First-principles data

Within r²SCAN, chalcopyrite AgGaS2 in I-42d is found to have a dE_g/dP of 47.3 meV/GPa, a calculated volumetric deformation potential of the energy gap of -3.23 eV, a calculated dE_g^dir/d ln V of -3.23 eV and a bulk modulus under hydrostatic loading of 68.4 GPa. Experimentally, it has a bulk modulus of 67 GPa (chalcopyrite).

Within r2SCAN+U, Zn2Fe7O12 in I4_1/amd is found to have a dE_g/dP of -20.9 meV/GPa, a calculated volumetric deformation potential of the energy gap of 3.81 eV, a calculated dE_g^dir/d ln V of 2.00 eV, a d(log moment)/d(log volume) of 0.06 and a bulk modulus under hydrostatic loading of 183 GPa.

Within r2SCAN+rVV10, CdZn2Se3 in Cc is found to have a dE_g/dP of 54.7 meV/GPa, a calculated volumetric deformation potential of the energy gap of -3.43 eV, a calculated dE_g^dir/d ln V of -3.43 eV and a bulk modulus under hydrostatic loading of 62.7 GPa.

BaBiF7 in Pa-3 was studied in r²SCAN, where its dE_g/dP equals 22.6 meV/GPa, its calculated volumetric deformation potential of the energy gap equals -1.15 eV, its calculated dE_g^dir/d ln V equals -1.19 eV and its bulk modulus under hydrostatic loading equals 50.6 GPa.

C15H15Br2Cu2N3O3 in P-1 was studied in r2SCAN+rVV10, where its dE_g/dP equals -39.2 meV/GPa, its calculated volumetric deformation potential of the energy gap equals 0.58 eV, its calculated dE_g^dir/d ln V equals 0.58 eV and its bulk modulus under hydrostatic loading equals 14.8 GPa.

MnInF3 in P-1 was studied in r2SCAN+U+rVV10, where its dE_g/dP equals -171 meV/GPa, its calculated volumetric deformation potential of the energy gap equals 5.21 eV, its d(log moment)/d(log volume) equals 0.01 and its bulk modulus under hydrostatic loading equals 30.4 GPa.

(NH4)2Zn(H2P2O7)2·2H2O in P-1 was studied in r2SCAN+rVV10, where its dE_g/dP equals 82.0 meV/GPa, its calculated volumetric deformation potential of the energy gap equals -1.84 eV, its calculated dE_g^dir/d ln V equals -1.73 eV and its bulk modulus under hydrostatic loading equals 22.5 GPa.

C2H10N2O8P2Zn2 in C2/c was studied in r2SCAN+rVV10, where its dE_g/dP equals 61.0 meV/GPa, its calculated volumetric deformation potential of the energy gap equals -2.16 eV, its calculated dE_g^dir/d ln V equals -2.16 eV and its bulk modulus under hydrostatic loading equals 35.4 GPa.

Within r2SCAN+rVV10, C6H18B10O2 in P-1 is found to have a dE_g/dP of -34.7 meV/GPa, a calculated volumetric deformation potential of the energy gap of 0.39 eV, a calculated dE_g^dir/d ln V of 0.23 eV and a bulk modulus under hydrostatic loading of 11.2 GPa.

Within r²SCAN, strontium metaniobate (SrNb2O6) in P-31m is found to have a dE_g/dP of 3.2 meV/GPa, a calculated volumetric deformation potential of the energy gap of -0.28 eV, a calculated dE_g^dir/d ln V of -0.64 eV and a bulk modulus under hydrostatic loading of 87.1 GPa.

Na5H29I2O24 in P-1 was studied in r2SCAN+rVV10, where its dE_g/dP equals -67.3 meV/GPa, its calculated volumetric deformation potential of the energy gap equals 1.41 eV, its calculated dE_g^dir/d ln V equals 1.44 eV and its bulk modulus under hydrostatic loading equals 20.9 GPa.

Ba5TiN4F2 in Amm2 was studied in r²SCAN, where its dE_g/dP equals 26.4 meV/GPa, its calculated volumetric deformation potential of the energy gap equals -1.60 eV, its calculated dE_g^dir/d ln V equals -1.71 eV and its bulk modulus under hydrostatic loading equals 60.5 GPa.

Within r2SCAN+rVV10, C5H4CaN2O5 in P2_1/c is found to have a dE_g/dP of -118 meV/GPa, a calculated volumetric deformation potential of the energy gap of 4.88 eV, a calculated dE_g^dir/d ln V of 4.96 eV and a bulk modulus under hydrostatic loading of 41.4 GPa.

BaRhRuO6 in P312 was studied in r²SCAN, where its dE_g/dP equals -9.8 meV/GPa, its calculated volumetric deformation potential of the energy gap equals 0.84 eV, its calculated dE_g^dir/d ln V equals 0.61 eV, its d(log moment)/d(log volume) equals 0.64 and its bulk modulus under hydrostatic loading equals 85.7 GPa.

Within r²SCAN, Au4SiP8 in I4_1/a is found to have a dE_g/dP of 53.6 meV/GPa, a calculated volumetric deformation potential of the energy gap of -4.01 eV, a calculated dE_g^dir/d ln V of -4.27 eV and a bulk modulus under hydrostatic loading of 74.7 GPa.

Within r2SCAN+rVV10, CsTlWS4 in P21/m is found to have a dE_g/dP of -69.3 meV/GPa, a calculated volumetric deformation potential of the energy gap of 1.35 eV, a calculated dE_g^dir/d ln V of 0.88 eV and a bulk modulus under hydrostatic loading of 19.5 GPa.

anti-K2NiF4-type Ba4Bi2O was studied in r2SCAN+rVV10, where its dE_g/dP equals -45.5 meV/GPa, its calculated volumetric deformation potential of the energy gap equals 1.69 eV, its calculated dE_g^dir/d ln V equals 1.69 eV and its bulk modulus under hydrostatic loading equals 37.1 GPa.

Within r²SCAN, elpasolite K2NaLuF6 is found to have a dE_g/dP of 46.0 meV/GPa, a calculated volumetric deformation potential of the energy gap of -2.02 eV, a calculated dE_g^dir/d ln V of -2.02 eV and a bulk modulus under hydrostatic loading of 44.0 GPa.

Within r2SCAN+U, CaV4O4(PO4)4 in P-1 is found to have a dE_g/dP of -15.4 meV/GPa, a calculated volumetric deformation potential of the energy gap of 1.73 eV, a calculated dE_g^dir/d ln V of 0.47 eV, a d(log moment)/d(log volume) of 0.14 and a bulk modulus under hydrostatic loading of 112 GPa.

Within r²SCAN, potassium stannate (K2SnO3) in Pnma is found to have a dE_g/dP of 57.8 meV/GPa, a calculated volumetric deformation potential of the energy gap of -2.92 eV, a calculated dE_g^dir/d ln V of -2.92 eV and a bulk modulus under hydrostatic loading of 50.6 GPa.

Within r²SCAN, 2H-silver gallium oxide is found to have a dE_g/dP of 18.4 meV/GPa, a calculated volumetric deformation potential of the energy gap of -2.89 eV, a calculated dE_g^dir/d ln V of -4.41 eV and a bulk modulus under hydrostatic loading of 157 GPa. Measurements on AgGaO2 (3-layer polytype, R-3m) find a bulk modulus of 169 GPa (powder, synchrotron XRD to 9.7 GPa).

Within r2SCAN+rVV10, Sr3AlSb3 in Cmce is found to have a dE_g/dP of -39.2 meV/GPa, a calculated volumetric deformation potential of the energy gap of 1.51 eV, a calculated dE_g^dir/d ln V of 1.51 eV and a bulk modulus under hydrostatic loading of 38.6 GPa. In the lab, Sr3AlSb3 (Cmce) shows a bulk modulus of 34.2 GPa (speed of sound).

MnSnGeO5 in C2/c was studied in r2SCAN+U, where its dE_g/dP equals -23.6 meV/GPa, its calculated volumetric deformation potential of the energy gap equals 2.17 eV, its d(log moment)/d(log volume) equals 0.04 and its bulk modulus under hydrostatic loading equals 91.8 GPa.

FeTi3Sn2(PO4)6 in P1 was studied in r2SCAN+U, where its dE_g/dP equals 34.8 meV/GPa, its calculated volumetric deformation potential of the energy gap equals -1.71 eV, its calculated dE_g^dir/d ln V equals -1.84 eV, its d(log moment)/d(log volume) equals 0.05 and its bulk modulus under hydrostatic loading equals 49.2 GPa.

rubidium telluride (Rb2Te) in P6_3/mmc was studied in r2SCAN+rVV10, where its dE_g/dP equals 159 meV/GPa, its calculated volumetric deformation potential of the energy gap equals -2.46 eV, its calculated dE_g^dir/d ln V equals -2.46 eV and its bulk modulus under hydrostatic loading equals 15.4 GPa.

Within r2SCAN+rVV10, C7H13ClOPdS in P-1 is found to have a dE_g/dP of -51.0 meV/GPa, a calculated volumetric deformation potential of the energy gap of 0.71 eV, a calculated dE_g^dir/d ln V of 0.75 eV and a bulk modulus under hydrostatic loading of 13.9 GPa.

Within r2SCAN+rVV10, CsLa2AgS4 in Cmcm is found to have a dE_g/dP of -28.7 meV/GPa, a calculated volumetric deformation potential of the energy gap of 1.41 eV, a calculated dE_g^dir/d ln V of 1.34 eV and a bulk modulus under hydrostatic loading of 49.2 GPa.

ZnVSF5 in P-1 was studied in r2SCAN+U, where its dE_g/dP equals 70.5 meV/GPa, its calculated volumetric deformation potential of the energy gap equals -0.44 eV, its calculated dE_g^dir/d ln V equals -0.44 eV, its d(log moment)/d(log volume) equals 0.02 and its bulk modulus under hydrostatic loading equals 6.2 GPa.

Within r2SCAN+rVV10, thallium tantalum selenide (Tl3TaSe4) in I-43m is found to have a dE_g/dP of -129 meV/GPa, a calculated volumetric deformation potential of the energy gap of 3.34 eV, a calculated dE_g^dir/d ln V of 3.34 eV and a bulk modulus under hydrostatic loading of 25.9 GPa.

Within r²SCAN, K3HoSi2O7 in P63/mcm (remark: 4f levels left out) is found to have a dE_g/dP of 27.7 meV/GPa, a calculated volumetric deformation potential of the energy gap of -2.72 eV, a calculated dE_g^dir/d ln V of -2.72 eV and a bulk modulus under hydrostatic loading of 98.3 GPa.

LiMg(NH3)2(BH4)3 in P6_3/m was studied in r²SCAN, where its dE_g/dP equals 194 meV/GPa, its calculated volumetric deformation potential of the energy gap equals -3.39 eV, its calculated dE_g^dir/d ln V equals -3.39 eV and its bulk modulus under hydrostatic loading equals 17.5 GPa.

Within r2SCAN+U, gillespite-type BaCrSi4O10 is found to have a dE_g/dP of -13.0 meV/GPa, a calculated volumetric deformation potential of the energy gap of 1.10 eV, a calculated dE_g^dir/d ln V of 1.10 eV, a d(log moment)/d(log volume) of 0.05 and a bulk modulus under hydrostatic loading of 84.6 GPa.